Hf2Ni4Cu [C2/m] | r²SCAN | theoretical VBM–CBM gap: 0.00 eV
Y2BiNiO6 [P1] | r2SCAN+U+rVV10 | theoretical VBM–CBM gap: 1.44 eV
CsLaMo2O8 [C2/c] | HSE | theoretical VBM–CBM gap: 4.88 eV
PtCu5 [P-62m] | r²SCAN | theoretical VBM–CBM gap: 0.00 eV
RhIrZnGe [F-43m] | r²SCAN | theoretical VBM–CBM gap: 0.00 eV
body-centered cubic Mo, +1.6% (110) biaxial strain, out-of-plane dimension fixed | r2SCAN+D3(BJ) | theoretical VBM–CBM gap: 0.00 eV [experiment: unstrained Mo (Im-3m): band gap = 0 eV (a metal, no gap)]
RbPo [Pbam] | HSE | theoretical VBM–CBM gap: 1.17 eV
Cs2Ga2As2O, (110) film, about 8 Å thick (on the ordered crystal's own axes) | HISS | theoretical VBM–CBM gap: 2.23 eV
InSb2Se [P-1] | G0W0 with spin-orbit coupling | theoretical VBM–CBM gap: 0.96 eV
Pb4MnSb6S14 [P21/c] | HSE | theoretical VBM–CBM gap: 1.79 eV
Rb2KHg2F7 [I4/mmm] | HSE | theoretical VBM–CBM gap: 3.02 eV
B3As2Sb [I-4m2], (001)-plane biaxial strain: +2% | evGW0@r2SCAN | theoretical VBM–CBM gap: 1.24 eV
ordered In0.2Ga0.2Al0.6Sb [R3m], R3m ordering, 21% unlike pairs | sX-LDA | theoretical VBM–CBM gap: 0.45 eV
IrHCl4 [C2/c] | HSE | theoretical VBM–CBM gap: 3.49 eV
CuAsSe [Pbcn] | HSE | theoretical VBM–CBM gap: 0.63 eV
C8H10N2O6 [P1], +1.2% [100] uniaxial strain | M11 | theoretical VBM–CBM gap: 9.78 eV
Mg2Sc2Cu [I4/mmm], -1% [100] uniaxial strain | HSE03 | theoretical VBM–CBM gap: 0.00 eV
Be3ZnSe3Te [Pm] | HSE | theoretical VBM–CBM gap: 2.28 eV
TlCdZnCl5 [C2/c] | r2SCAN+rVV10 | theoretical VBM–CBM gap: 3.83 eV
B33 NiTi, (001)-plane biaxial strain: -0.5% | HSEsol | theoretical VBM–CBM gap: 0.00 eV [experiment: unstrained NiTi (phase not stated): band gap = 0 eV (metallic, no gap)]
RhSnSbO6 [P42nm] | r²SCAN | theoretical VBM–CBM gap: 1.30 eV
LaGeTaO6 [P-31c] | evGW@r2SCAN | theoretical VBM–CBM gap: 6.50 eV
Re3N [P-6m2] | vdW-DF3-opt2 | theoretical VBM–CBM gap: 0.00 eV
ordered Ba0.5Sr0.5MgO4 [C2], superlattice, 1/1 stacking | HSE (remark: doubtful: two programs disagree under PBEsol) | theoretical VBM–CBM gap: 4.13 eV
ordered Bi2Te1.5S1.5 [R3m] | GW (G0W0@r2SCAN) | theoretical VBM–CBM gap: 0.77 eV [experiment: Bi2Te1.5S1.5 (alloy, R-3m): band gap = 0.2 eV (ARPES at 10-80 K)]
Zr2Be16Al [R3m] | r²SCAN | theoretical VBM–CBM gap: 0.00 eV
Ca2NiPd [Fm-3m] | WC | theoretical VBM–CBM gap: 0.00 eV
Ba3SnS4 [Pmm2] | SG4 | theoretical VBM–CBM gap: 0.98 eV
C11H10O2 [P-1] | HSE | theoretical VBM–CBM gap: 3.63 eV
ZrIrAl [P63/mcm] | HSE | theoretical VBM–CBM gap: 0.12 eV
Sc6TeO12 [R-3] | HSE | theoretical VBM–CBM gap: 5.41 eV
C2H10Cl2N2 [P21/c] | HSE | theoretical VBM–CBM gap: 6.82 eV